Calculated properties

compound & symmetry & system & theory & remark & result & measured \\
\hline
NbW2MoB4 & Amm2 & - & DFT-PBEsol & without LO-TO splitting & ω_max(Γ) 710 cm⁻¹ & - \\
AlN & - & pair made of a lithium atom occupying an aluminum lattice site and an oxygen atom occupying a nitrogen lattice site & DFT-HSE06 & another spin is within 0.1 eV & total magnetisation (charge state +1) 2 μB & - \\
Hg2NiF6 & P-3 & - & r2SCAN+U+rVV10 & - & total magnetic moment per atom 0.0 μB/atom & - \\
Zr3Rh7Si4 & C2/m & - & DFT-r2SCAN & - & interband imaginary permittivity ε″ at 3 eV 18; interband imaginary permittivity ε″ at 5 eV 8.7 & - \\
NbCo2Fe & P4/mmm & - & DFT-r2SCAN & not the ground state; doubtful: it relaxed to a cell whose proportions differ from the given one's by over 8% & V/N 13 Å³/atom & - \\
PdP3 & Im-3 & - & DFT-r2SCAN & - & √⟨u²⟩ per Cartesian component for Pd at 298 K 0.068 Å; √⟨u²⟩ per Cartesian component for P at 298 K 0.074 Å & - \\
KF·2H2O & Pmc21 & - & r2SCAN and r2SCAN+rVV10 & - & highest linear electro-optical (Pockels) coefficient 0.70 pm/V; largest product of the cubed refractive index and the Pockels coefficient 1.82 pm/V; max. EO figure of merit n³r/εr (εr parallel to the field) 0.40 pm/V & - \\
Mn(O2)F4 & P-1 & - & r2SCAN+rVV10 & metallic, and in good metals electrons carry most of the heat & Pugh's ductility index (B/G) 2.04; longitudinal sound velocity 3.61 km/s; speed of sound (transverse waves) 1.97 km/s; average acoustic velocity 2.19 km/s; Debye characteristic temperature 281 K; κ_min 0.78 W/mK & - \\
ordered Cd0.75Zn0.25Te & I-42m & cadmium interstitial & r2SCAN+rVV10 with HSE06 band edges & further charges may be stable & zero-phonon line energy E_ZPL for capture of a hole by the defect with charge +1 1.19 eV; reorganization energy for hole capture by the q = +1 defect 0.33 eV; average vibrational quantum for hole capture by a center of charge +1 16 meV; lower bound on the Huang–Rhys factor S for hole capture in charge state +1 21.4; classical activation energy for non-radiative capture of a hole by the defect with charge +1 0.55 eV; free-to-bound emission peak (radiative hole capture, initial q = +1) 0.86 eV & - \\
La6Mg5Zn & Cmmm & - & DFT-r2SCAN & - & V/N 31 Å³/atom & - \\
Bi4Se3S3 & Pmc21 & at 300 K & r2SCAN+rVV10 & - & frequency at 50% cumulative lattice thermal conductivity for 100 nm grains 31 cm⁻¹; frequency at 90% cumulative lattice thermal conductivity for 100 nm grains 94 cm⁻¹ & - \\
Rh7Bi & Fm-3m & - & DFT-r2SCAN & - & interband imaginary permittivity ε″ at 3 eV 17; interband imaginary permittivity ε″ at 5 eV 6.2 & - \\
Mg6MnS8 & Fm-3m & T/K = 600 & DFT-r2SCAN & - & median mean free path of heat-carrying phonons 11 nm; thermal-conductivity-weighted median phonon group velocity 3.6 km/s; median phonon scattering time for heat-carrying modes 2.8 ps & - \\
KAgNiCl6 & P312 & - & r2SCAN+U+rVV10 & - & m* of holes parallel to the (001) plane 4.4 m_0 & - \\
Th3GeSi & Cmmm & - & DFT-r2SCAN & - & calculated VBM–CBM gap 0.0 eV & - \\
Na2ZnInF8 & P2/m & - & DFT-r2SCAN & - & mean Bader charge on sodium atoms 0.91 e; mean Bader charge on zinc atoms 1.74 e; mean Bader charge on indium atoms 2.20 e; mean Bader charge on fluorine atoms -0.72 e & - \\
YRu4Sn6 & I-42m & - & PBEsol with spin–orbit coupling & - & superconducting gap parameter Δ 0.046 meV; London penetration length 150 nm; coherence length ξ 550 nm; phonon-enhanced Sommerfeld coefficient 23 mJ/(K² mol of formula units); spin-summed Fermi-level DOS 0.63 per eV per atom; Drude plasma frequency 1.5 eV & - \\
ZnMoSe4 & P2/c & - & DFT-PBEsol & - & volumetric mass density 6.123 g cm⁻³; mean nearest-neighbour distance 2.432 Å; cell parameter a 5.546 Å; unit-cell edge length b 7.560 Å; cell parameter along the c axis 6.173 Å; conventional-cell β 90.35 ° & - \\
NaCeNiF6 & P-31c & - & r2SCAN+U & - & E above hull 123 meV per atom; volumetric mass density 4.36 g cm⁻³ & - \\
AgRhF6 (111) & P-1 & terminated by 0.5 F (out of AgRhF2) over half a plane of F, half a plane of AgRhF2, half a plane of F, 2 F, AgRhF1.5 (out of AgRhF2) and 2 F & DFT-r2SCAN & - & E_surf 0.3 J m⁻² & - \\
CaLa & R-3m & treated as non-magnetic & DFT-r2SCAN & - & formation energy 0.1 eV per atom & - \\
PbGa2UBr8 & P2/m & - & r2SCAN+U & - & E above hull 114 meV per atom; volumetric mass density 4.58 g cm⁻³ & - \\
cubic SrTiO3 & - & [001], [110] shear strain component = +1.5% & DFT-HSE06 & - & average electron effective mass 0.57 m_0 & SrTiO3 (Pm-3m): electron mass 1.5 mₑ (a cyclotron mass, at a low temperature, by quantum oscillations, on electron-doped single crystals) \\
LiCa2PuO6 & P21/c & - & r2SCAN+U & - & E above hull 9 meV per atom; volumetric mass density 5.65 g cm⁻³ & - \\